DFT results

## hexagonal TaB2(10-11)/cubic CdF2(110) interface
r2SCAN+rVV10 results
remark: this method failed a lab check: work of separation
work of separation: 1.37 J/m²

## Nb-In compound Nb3In (No. 63)
DFT-r2SCAN results
electrons per atom (filled shells, Nb 4d): 4.2
band centre from the Fermi level (filled shells, Nb 4d): -1.78 eV
electrons per atom (filled shells, In 5s): 1.0
band centre from the Fermi level (filled shells, In 5s): -6.45 eV
electrons per atom (filled shells, In 5p): 2.3
band centre from the Fermi level (filled shells, In 5p): -2.55 eV

## Mg-Ag-Ga compound Mg2Ag3Ga2 (No. 71)
DFT-r2SCAN results
states at the Fermi level: 0.29 per eV per atom

## calcium hafnium oxide Ca6HfO8 (No. 225), interstitial H atom (H(i)), growth conditions most conducive to defect formation
r2SCAN with HSE06 band edges results
formation energy with Fermi level at valence band top (charge +1): -2.00 eV
formation energy with Fermi level at valence band top (charge 0): 2.98 eV
formation energy with Fermi level at valence band top (charge -1): 6.28 eV

## magnesium palladium fluoride MgPdF4 (No. 65)
DFT-HSE06 results
remark: doubtful: it includes the strain energy of another functional's geometry
formation energy: -2.33 eV per atom

## Be3 Pb3 S2 Se4 (No. 8), uniaxial [010] strain of +0.75%
GLLB-SC results
hole mass (harmonic mean over directions): 0.675 m_e

## O4 Sb2 Zn1 (No. 135), at 300 kelvin
DFT-r2SCAN results
frequency below which heat is carried (50%): 43 cm-1
frequency below which heat is carried (90%): 292 cm-1

## indium phosphide InP (No. 136)
DFT (LDA) results
volume: 25.9 Å³ per atom
measured: InP (F-43m): volume 25.03 Å³/atom (diffraction)

## As1 Ga1 La4 Se2 (No. 10)
r2SCAN+rVV10 results
permittivity at 633 nm (ε1): 3.0
permittivity at 633 nm (ε2): 5.9

## CaZn2In2 (I4/mmm)
DFT-r2SCAN results
permittivity at 633 nm (ε1): -4.3
permittivity at 633 nm (ε2): 28

## platinum chromium tin oxide PtCrSnO6 (No. 102)
DFT-r2SCAN results
effective density of valence states at 300 K: 2.3e+20 per cm³
distance to the next valence band of its spin: 0.00 eV
distance to the valence top of the other spin: 0.32 eV

## C1 Mn3 P1 (No. 63)
DFT-r2SCAN results
density: 6.419 g/cm³
mean distance to the nearest neighbour: 2.048 Å
lattice constant a: 3.018 Å
lattice constant b: 9.831 Å
lattice constant c: 7.247 Å
mean distance from the Mn site to its 2 nearest neighbours: 2.006 Å

## CuAu3Al (Cmcm)
DFT-r2SCAN results
nearest neighbours (Au–Al): 2.66 Å
nearest neighbours (Cu–Au): 2.67 Å

## orthorhombic Al2Mo3O12
DFT-r2SCAN results
hole mass (along b): 3.8 m_e
hole mass (along c): 4.1 m_e
hole mass (along a): 7.0 m_e

## lithium osmium fluoride LiOsF6 (No. 148)
r2SCAN+rVV10 results
remark: doubtful: it relaxed to a cell whose proportions differ from the given one's by over 8%
magnetic moment: 0.38 μB per atom

## Sr3ZnSi2 (P21/c)
DFT-r2SCAN results
volume: 32.9 Å³ per atom